Calculated properties

Mg2IrPt [Fm-3m] by r2SCAN => volume 14.9 Å³ per atom
P2/c MgWO4(110) grown on Fm-3m HfO2(110) by r2SCAN+rVV10 with HSE06 band edges => valence offset (film less substrate) -0.91 eV, conduction offset (film less substrate) -1.53 eV
Sc5CuSe6S2 [R3m] by B1WC => calculated band gap 1.98 eV
Cu2Al5 [C2/c] by r2SCAN => formation energy -0.06 eV per atom
CaHfWO6 [P-31c], at 600 K by r2SCAN => cubic forces at classical thermal displacements percent of harmonic 20, four phonon percent of heat carrying phonons scattering 13, tunnelling percent of conductivity 26
BaIrGeO6 [P312], +1% biaxial strain in the (0001) plane by vdW-DF-C09 => magnetic moment 0.17 μB per atom
Th3P4-type Th3Sb4, at 300 K by r2SCAN+rVV10 => frequency below which heat is carried in 100 nm grains (50%) 51 cm-1, frequency below which heat is carried in 100 nm grains (90%) 94 cm-1
YF3 [Pm-3m] by HSE06 => electronic permittivity 1.83, refractive index 1.35, birefringence 0.000, reflectance below the gap 0.023, electronic polarisability 4.28 Å³ per formula unit; vs experimental value: YF3 (Pnma): electronic permittivity = 2.289 (along a, 295 K, polarized infrared reflectance), refractive index = 1.46 (at 2500 nm)
VMoC [P3m1], Mg_i by r2SCAN (remark: with the framework broken) => binding energy of one added Mg atom -5.73 eV
indium(III) selenide [R-3c] by r2SCAN+rVV10 => rms displacement at 298 K (In, c) 0.130 Å, rms displacement at 298 K (In, perpendicular to c) 0.110 Å, rms displacement at 298 K (Se, c) 0.111 Å, rms displacement at 298 K (Se, perpendicular to c) 0.100 Å
C11H11ClO3 [P21] by r2SCAN+rVV10 => mean Bader charge (C) 0.27 e, mean Bader charge (H) 0.08 e, mean Bader charge (O) -1.18 e, mean Bader charge (Cl) -0.20 e
MnPtPd2 [P4/mmm] by WC (remark: doubtful) => magnetocrystalline anisotropy (positive for an easy axis) -0.143 meV/atom, magnetocrystalline anisotropy per volume (positive for an easy axis) -1.606 MJ/m³
Zr3Mn3Ge2Si [P-62m], (10-10) surface, 22.7 Å film by HSEsol => calculated band gap 0.00 eV
AgHgSBr [Pmma] by HSE06 => calculated widest gap near the Fermi level 2.467 eV, calculated gap between filled and empty levels 2.467 eV
PbAt2 [R-3m] by r2SCAN+rVV10 => exfoliation energy 13.0 meV/Å², exfoliation energy 80 meV/atom, exfoliation energy from a better stacking 13.4 meV/Å²
amorphous GeO2, V_O, mean over sites, Fermi level at the valence band's top, against O2 molecules by HSE06 (remark: this method failed its lab check; a learned potential made the glass) => formation energy (charge +2) -2.32 eV, formation energy (charge +1) 0.60 eV, formation energy (charge 0) 2.85 eV, formation energy (charge -1) 8.25 eV, formation energy (charge -2) 13.00 eV
NbFe2Ni8 [C2/m] by r2SCAN => mean Bader charge (Nb) 1.26 e, mean Bader charge (Fe) 0.45 e, mean Bader charge (Ni) -0.27 e
Mg3CdTe4 [P-43m] by PBEsol => lowest optical phonon at the zone centre (negative if imaginary) 40.97 cm⁻¹
CaRhIrP2 [C2/m] by r2SCAN => absorption of a small sphere in water (400 to 700 nm) 17 μm²/μm³, absorption of a small sphere in water (700 to 1350 nm) 7.6 μm²/μm³
Sr3Mg9Zn2 [Immm], V_Sr[0] (17-fold site), 42-atom cell by r2SCAN => mean outward shift of the defect site's first shell of neighbours -0.127 Å, largest shift of a host atom 1.181 Å
BeZnO2 [I-42d], +1.5% biaxial strain in the (100) plane, other dimensions held by r2SCAN => mean distance to the nearest neighbour 1.756 Å, shortest distance from Be to its first shell of neighbours 1.678 Å, longest distance from Be to its first shell of neighbours 1.682 Å
RbCu2I3 [Cmcm] by r2SCAN+rVV10 and r2SCAN => strongest infrared line 143 cm-1, strongest infrared line's intensity 49.4 km/mol, total infrared intensity 217 km/mol, highest polar longitudinal frequency 182 cm-1
Cu6Ga2Al [C2/m] by r2SCAN => interband ε2 (3 eV) 10, interband ε2 (5 eV) 7.8
MgNbOsAl [F-43m], at 600 K by r2SCAN => lattice thermal conductivity 6.6 W/(m K), isotopically pure lattice thermal conductivity 6.7 W/(m K), lattice thermal conductivity in 100 nm grains 5.0 W/(m K), lattice thermal diffusivity 2.6 mm²/s, isochoric heat capacity 2.59 MJ/(m³ K), heat capacity weighted anharmonic linewidth percent of frequency 1.3